Compound	Symmetry	Case	Method	Result	observed
Sc5MoN6	No. 12	(010) facet, 4.7 Å slab	PBEsol+DMFT	electronic heat capacity coefficient γ 13.70 mJ/(mol K²)	-
La4PdGe3	No. 25	-	r2SCAN	energy above hull 94 meV/atom; cohesive energy 4.82 eV/atom; states at Fermi level 0.67 per eV per atom; unenhanced Sommerfeld coefficient 12.72 mJ/(mol K²); density 6.76 g/cm³	-
Ti2Pd3	Cmcm	-	r2SCAN	volume at 300 K 15.59 Å³/atom; density at 300 K 8.84 g/cm³; static bulk modulus 169 GPa; bulk modulus at 0 K 167 GPa; bulk modulus at 300 K 161 GPa; heat capacity at constant pressure at 300 K 124.0 J/(mol K)	volume = 15.33 Å³/atom (diffraction)
CaMgGa2Al2	No. 164	-	r2SCAN	energy above hull 74 meV/atom; cohesive energy 3.05 eV/atom; states at Fermi level 0.38 per eV per atom; unenhanced Sommerfeld coefficient 5.46 mJ/(mol K²); density 3.57 g/cm³	-
ZrRuSb	No. 216	-	r2SCAN	vibrational entropy (50 K) 11.4 J/(mol K); vibrational entropy (100 K) 39.3 J/(mol K); vibrational entropy (200 K) 82.5 J/(mol K); vibrational entropy (298 K) 110.4 J/(mol K); vibrational entropy (600 K) 161.7 J/(mol K); vibrational entropy (1000 K) 199.8 J/(mol K)	-
IrPtZnAl	No. 99	-	r2SCAN	energy above hull 61 meV/atom; cohesive energy 5.24 eV/atom; states at Fermi level 0.19 per eV per atom; unenhanced Sommerfeld coefficient 1.76 mJ/(mol K²); density 14.44 g/cm³; formation energy with spin-orbit coupling -0.742 eV/atom	-
LiTiTe2	P-3m1	-	PBEsol+DMFT	electronic heat capacity coefficient γ 17.628 mJ/(mol K²)	-
Y2Rh5SnSi2	No. 127	-	r2SCAN	energy above hull 32 meV/atom; cohesive energy 5.80 eV/atom; states at Fermi level 0.44 per eV per atom; unenhanced Sommerfeld coefficient 10.4 mJ/(mol K²); density 8.64 g/cm³; formation energy with spin-orbit coupling -0.990 eV/atom	-